Simulation summary

orthorhombic lanthanum gallium oxide (LaGaO3) [No. 62] | first-order quasi-harmonic phonons in HSE06 (with r²SCAN's k-mesh correction) | mean linear thermal expansion at 300 K by HSE06: 7.4 10⁻⁶/K | mean linear thermal expansion from 300 to 1000 K by HSE06: 8.8 10⁻⁶/K | mean Grüneisen parameter at 300 K by HSE06: 1.35 | thermal pressure coefficient at 300 K by HSE06: 3.84 MPa/K | Reuss bulk modulus at 300 K by HSE06: 169.6 GPa | heat capacity at constant pressure at 300 K by HSE06: 102.5 J/(mol K) [experiment: linear thermal expansion coefficient 9 10⁻⁶/K (orthorhombic), bulk modulus 165 GPa (second-order Birch-Murnaghan fit to published V-P data)]
InHgSbSe [No. 160] | GGA-PBEsol | lowest optical phonon at the zone centre (negative if imaginary): 23.61 cm⁻¹ | heat capacity at constant pressure at 300 K: 97.48 J/(mol K) | entropy at 298.15 K: 189.36 J/(mol K)
Al2Bi2SrO7 [No. 155] | r²SCAN | isochoric heat capacity (50 K): 61 J/(mol K) | isochoric heat capacity (100 K): 114 J/(mol K) | isochoric heat capacity (200 K): 182 J/(mol K) | isochoric heat capacity (298 K): 224 J/(mol K) | isochoric heat capacity (600 K): 275 J/(mol K) | isochoric heat capacity (1000 K): 289 J/(mol K)
SnBa2 [No. 62] | r²SCAN | vibrational entropy (50 K): 40.5 J/(mol K) | vibrational entropy (100 K): 83.1 J/(mol K) | vibrational entropy (200 K): 132.3 J/(mol K) | vibrational entropy (298 K): 161.7 J/(mol K) | vibrational entropy (600 K): 213.6 J/(mol K) | vibrational entropy (1000 K): 252.0 J/(mol K) [experiment: standard entropy 126.8 J/(mol K) (298 K)]
Ga7Ir4La3 [No. 12] | r²SCAN | energy above hull: 94 meV/atom | cohesive energy: 5.03 eV/atom | states at Fermi level: 0.47 per eV per atom | unenhanced Sommerfeld coefficient: 15.5 mJ/(mol K²) | density: 10.25 g/cm³ | formation energy with spin-orbit coupling: -0.728 eV/atom
Cu2Cs3Br5 [No. 62] | r²SCAN+rVV10 | vibrational entropy (50 K): 138 J/(mol K) | vibrational entropy (100 K): 272 J/(mol K) | vibrational entropy (200 K): 431 J/(mol K) | vibrational entropy (298 K): 528 J/(mol K) | vibrational entropy (600 K): 701 J/(mol K) | vibrational entropy (1000 K): 828 J/(mol K)
NiNb3O8 [No. 8], at the lattice parameters of V3NiO8 | PBEsol+DMFT | electronic heat capacity coefficient γ: 26.12 mJ/(mol K²)
Al2Mg2BaN4 [No. 8] | r²SCAN | isochoric heat capacity (50 K): 18.0 J/(mol K) | isochoric heat capacity (100 K): 53.1 J/(mol K) | isochoric heat capacity (200 K): 121.5 J/(mol K) | isochoric heat capacity (298 K): 162.0 J/(mol K) | isochoric heat capacity (600 K): 205.2 J/(mol K) | isochoric heat capacity (1000 K): 216.9 J/(mol K)